Calculated properties

[DFT-PBEsol] orthorhombic NbWCoCu (space group Pmm2), using the NbWIrCu cell parameters: density of states within about 0.2 eV of the Fermi energy = 0.821 states/eV per atom, mean Fermi speed = 3.146 10⁵ m/s
[r²SCAN+rVV10] defect stannite HgIn2Te4 (103): specific surface energy = 0.40 J m-2
[DFT-r2SCAN] tetragonal Y4ZrPd15 (space group P4/mmm): EFG Vzz (Zr) = -0.69 ×10²¹ V/m², asymmetry parameter η of the Zr EFG tensor = 0.00, Zr quadrupolar coupling magnitude = 2.92 MHz, position of the highest-frequency peak in the zirconium NQR spectrum = 0.877 MHz
[DFT-r2SCAN] ScV2Pd4Sb4 (space group I-42m): calculated electronic band gap = 0.00 eV
[PET-OMat-S (machine-learned potential)] Co3PdN (space group Pm-3m): lowest zone-center optical phonon frequency (negative if imaginary) = 116.6 cm-1
[r²SCAN and HSE06] CuS2O7 (space group P-1): high-frequency dielectric constant = 2.47, ε0 − ε∞ = 2.78, refr. index = 1.57, n_max − n_min = 0.086, reflectance R (hν < Eg) = 0.050, electronic polarisability = 10.7 Å³ per formula unit
[DFT-r2SCAN] Sr2RhSnO6 (space group P21/c): atomic volume = 12.7 Å³ per atom
[r²SCAN+rVV10] orthorhombic InGaN2(100) [wurtzite (11-20)] deposited on antifluorite beryllium carbide (111): separation work = 2.04 J m-2, closest atomic contact across the interface = 1.66 Å, interface dipole Δ = 0.247 eV
[DFT-r2SCAN] hexagonal Ca2PtIn3 (space group P6_3/mmc): bulk modulus K = 67 GPa
[DFT-r2SCAN] L21 HfAu2In, Sn(In), 1 out of 8: density of states within about 0.4 eV of the Fermi energy = 0.325 states/eV per atom
[r²SCAN+rVV10] LiHgPO4 (space group P-421m), at 300 K: median group velocity of heat-carrying phonons along the direction of lowest thermal conductivity = 1.4 km/s, median lifetime of phonons carrying heat along the worst-conducting direction = 44 ps
[r²SCAN with HSE06 band edges] CaV2O6 (space group C2/m), La on Ca's site: (+1/0) level relative to the valence band maximum = 3.45 eV, (+1/0) level's depth below the conduction band minimum = 1.05 eV
[r²SCAN+U] rhombohedral CoPdF6 (space group R-3): Pd–F nearest-neighbor distance = 1.93 Å, Co–F nearest-neighbor distance = 2.00 Å
[DFT-HSE06] orthorhombic platinic oxide (space group Cmce): calculated electronic band gap = 3.10 eV; vs lab value: PtO2 (P-3m1): band gap = 1.8 eV (nanostructure, quoted from Jin et al.)
[DFT-r2SCAN] beta-BaZn2As2: Zn quadrupolar coupling magnitude = 1.30 MHz, position of the highest-frequency peak in the zinc NQR spectrum = 0.390 MHz, EFG Vzz (As) = -0.05 ×10²¹ V/m², asymmetry parameter η of the As EFG tensor = 0.00, As quadrupolar coupling magnitude = 0.394 MHz, position of the highest-frequency peak in the arsenic NQR spectrum = 0.197 MHz
[DFT-r2SCAN] tetragonal ordered Mg4In2.5Ga0.5 (space group I-4): orbital-resolved DOS at EF for In 5s (eV⁻¹ per In atom) = 0.098, orbital-resolved DOS at EF for In 5p (eV⁻¹ per In atom) = 0.63, orbital-resolved DOS at EF for Ga 4s (eV⁻¹ per Ga atom) = 0.067, orbital-resolved DOS at EF for Ga 4p (eV⁻¹ per Ga atom) = 0.78